First-principles data

crystal; symmetry; case; method; remark; result; measured
potassium hexaiodotellurate; P2_1/c, No. 14; -; r2SCAN+rVV10; -; "energy above the convex hull 0.0 meV atom⁻¹; cohesive energy (E_coh) 2.31 eV/atom; mass per unit volume 4.34 g/cc; formation energy E_f calculated with spin–orbit coupling (SOC) -0.845 eV/atom"; -
Cu2Cr3AsS8; R-3m, No. 166; -; r²SCAN; -; "distance between the nearest copper and sulfur atoms 2.25 Å; distance between the nearest chromium and sulfur atoms 2.39 Å; distance between the nearest arsenic and sulfur atoms 2.45 Å"; -
tetragonal Nb3Si2(100) on top of rocksaline MgMoN2(0001); -; -; r2SCAN+rVV10; this method failed a lab check: work of separation; W_sep 3.15 J m-2; -
Ca2Pd5Zn2Ga; P4/mbm; -; r²SCAN; -; DOS at EF 0.30 per eV per atom; -
Pd6InBi; P4/mmm; -; r²SCAN; -; "Bi NQCC (absolute value) 20.9 MHz; Bi NQR frequency ν_NQR (highest line) 3.48 MHz"; -
HfNb8WC8H2; Cm; -; r²SCAN; -; net spin moment 0.00 μB per atom; -
YScIrCu; F-43m, No. 216; -; r²SCAN; metallic, and in good metals electrons carry most of the heat; "ratio of bulk to shear moduli (K/G) 3.13; longitudinal elastic wave velocity (vl) 4.39 km s⁻¹; transverse wave speed cT 2.08 km s⁻¹; Debye sound velocity vD 2.34 km s⁻¹; Debye temperature (ΘD) 263 K; amorphous limit of the lattice thermal conductivity 0.68 W m-1 K-1"; -
K2CuTaSe4; Fddd, No. 70; -; r2SCAN+rVV10 and r2SCAN; -; "electron polaron coupling constant α 3.48; electron polaron binding energy 59 meV; hole polaron coupling constant (Froehlich alpha) 3.66; h⁺ polaron binding energy 63 meV; polaron-renormalised hole mass 4.8 m_0"; -
TaV2W2Si10; I4/mmm, No. 139; -; r²SCAN; -; "per-atom electron population of the occupied Si(3p) states 2.7; Si 3p-band center vs. EF (occupied states) -4.44 eV"; -
K4BaPu3O12; Im-3m, No. 229; -; r2SCAN shifted to the HSE06 gap; -; "direct absorption coefficient at 589 nm 0.00 per μm; photovoltaic efficiency limit of a 0.5 μm film from direct optical transitions 15.8 %"; -
YHf2; R-3m, No. 166; -; r²SCAN; doubtful; ħω_p,c 2.984 eV; -
Os2OF8; C2/m; -; r2SCAN+rVV10; -; electron effective mass m* 6.60 m_0; -
ordered PtSi0.5Ge1.5; Pn-3m, No. 224; -; HSE; -; B0 142 GPa; -
BaIr4B4; P4_2/n, No. 86; -; r²SCAN; -; "shear modulus G 89 GPa; E-modulus 236 GPa"; -
FeRh4ZnIn2; P4/mmm; -; r²SCAN; -; "distance between the nearest iron and rhodium atoms 2.68 Å; distance between the nearest rhodium and indium atoms 2.68 Å; distance between the nearest rhodium and zinc atoms 2.69 Å"; -
GeO2; Pa-3; -; HSE; -; theoretical bandgap 3.18 eV; GeO2 (rutile, P42/mnm): band gap 4.68 eV (10 K, optical absorption)
interface between In(101) and FeB-type HfSi(111); -; -; r2SCAN+rVV10; -; "W_sep 1.66 J m-2; min(W_sep, 2γ_metal) 1.03 J m-2; contact angle θ 0 °; vertical distance across the interface 1.54 Å"; -
Zr3Co3GaSi2; P-62m; double counting: fixed, bands: pbesol, kelvin: 600; PBEsol+DMFT at 600 K with a fixed double counting, paramagnetic; -; "charge gap of the paramagnetic DMFT solution 0.0 eV; DMFT mass renormalization 1.69; Sommerfeld coefficient γ per formula unit from DMFT 42.7 mJ/(mol K²); maximum single-axis long-lived local moment of the paramagnetic phase from DMFT 0.53 Bohr magnetons; maximum instantaneous local moment along a single axis (DMFT) 1.52 Bohr magnetons"; -
Heusler Ru2HfSn; Fm-3m; -; HSE; -; "theoretical direct band gap 0.41 eV; theoretical band gap with SOC 0.33 eV"; -
BaCa2(CO3)2F2; Cmcm; -; r²SCAN; -; "ratio of bulk to shear moduli (K/G) 1.96; longitudinal elastic wave velocity (vl) 5.53 km s⁻¹; transverse wave speed cT 3.05 km s⁻¹; Debye sound velocity vD 3.40 km s⁻¹; Debye temperature (ΘD) 428 K; amorphous limit of the lattice thermal conductivity 1.2 W m-1 K-1"; -
cubic ScPt(110) on top of tetragonal ZnSnAs2(110); -; -; r2SCAN+rVV10; this method failed a lab check: work of separation; W_sep 1.92 J m-2; -
Na4NpO5; I4/m, No. 87; -; r²SCAN; -; "phonon free energy Fph(50 K) 54 meV atom⁻¹; phonon free energy Fph(100 K) 52 meV atom⁻¹; phonon free energy Fph(200 K) 42 meV atom⁻¹; phonon free energy Fph(298 K) 23 meV atom⁻¹; phonon free energy Fph(600 K) -74 meV atom⁻¹; phonon free energy Fph(1000 K) -259 meV atom⁻¹"; -
Rb2CaCu2Cl6; C2/m; -; HSE; -; "theoretical direct band gap 4.26 eV; theoretical band gap with SOC 4.16 eV"; -
La0.5Bi0.5ScO3/CaSnO3 heterojunction on a (001) La0.5Bi0.5ScO3 substrate; -; -; a dielectric-dependent hybrid+SOC; this method failed a lab check: barrier for electrons; CBO (CaSnO3 − La0.5Bi0.5ScO3) -0.837 eV; -
ordered MgGe0.5Sn1.5O3; Cm, No. 8; -; HSE; -; atomic volume 17.4 A^3/atom; -
Hf3Cu4Sn2; P-62m, No. 189; -; r²SCAN; -; "CIELAB lightness L* 77; CIELAB a* 1; CIE b* 3; CIE 1976 a,b chroma 3"; -
RbYMo2O8; P-3m1, No. 164; -; r²SCAN; -; "per-atom electron population of the occupied Rb(4p) states 6.0; Rb 4p-band center vs. VBM (occupied states) -7.93 eV; per-atom electron population of the occupied Y(4d) states 1.1; Y 4d-band center vs. VBM (occupied states) -2.37 eV; per-atom electron population of the occupied Mo(4d) states 3.4; Mo 4d-band center vs. VBM (occupied states) -3.21 eV"; -
Ti4TaC4; C2/m, No. 12; -; r²SCAN; -; net spin moment 0.00 μB per atom; -
NbPd4Ge; C2/c, No. 15; -; r²SCAN; -; "per-atom electron population of the occupied Nb(4d) states 4.1; Nb 4d-band center vs. EF (occupied states) -2.81 eV; per-atom electron population of the occupied Pd(4d) states 9.2; Pd 4d-band center vs. EF (occupied states) -3.42 eV; per-atom electron population of the occupied Ge(4s) states 1.4; Ge 4s-band center vs. EF (occupied states) -9.46 eV"; -
manganese mononitride; F-43m, No. 216; -; r²SCAN; -; B0 157 GPa; MnN (I4/mmm): bulk modulus 173 GPa (powder, X-ray diffraction in a diamond anvil cell)
BiFeO3; P4mm; -; r2SCAN+U shifted to the HSE06 gap; -; "static refractive index n(0) 2.37; optical permittivity ε_opt 5.62; real part of the complex refractive index at 589 nm 2.48; Δn (long-wavelength limit) 0.055; birefringence (λ = 589 nm) 0.061; Abbe number Vd 16"; "BiFeO3 (R3c): refractive index 2.6 (film, at 635 nm, approximate, on quartz, grown at 700 °C, transmission); BiFeO3 (R3c): size of the birefringence 0.34 (at 550 nm, optically negative, 297 K, retardation measured on an oblique cut)"
Y6MoO12; R-3, No. 148; -; r²SCAN; -; "Y phonon band center 190 cm^-1; Mo phonon band center 249 cm^-1; O phonon band center 413 cm^-1"; -